Simulation summary

DFT (r2SCAN) gives Mn₂ScSi₂Y (P4mm) a maximum sphere-projected spin moment of 3.44 Bohr magnetons, a mean spin-splitting energy over the uppermost 1 eV of the occupied bands of 0.044 eV, a splitting between spin-up and spin-down bands averaged over the bottom 1 eV of empty states of 0.053 eV, a maximal spin polarization P of the charge current of 31 % and an energy change from the most favourable altermagnetic order to the most favourable competing order of 16 meV per magnetic atom.
r²SCAN+rVV10 gives KMnSb (P4/nmm) a maximum sphere-projected spin moment of 4.25 Bohr magnetons. Experimentally, it has an ordered moment of 4 μB (for Mn, 11 K, neutron powder diffraction).